Calculated properties

WZ indium arsenide / QSGW with the vertex / bandgap E_g (QSGW + vertex) 0.54 eV / E_g^dir (QSGW + vertex) 0.54 eV; vs expt.: InAs (wurtzite, P63mc): band gap 0.44 eV (nanostructure, 300 K, polarized photocurrent spectroscopy)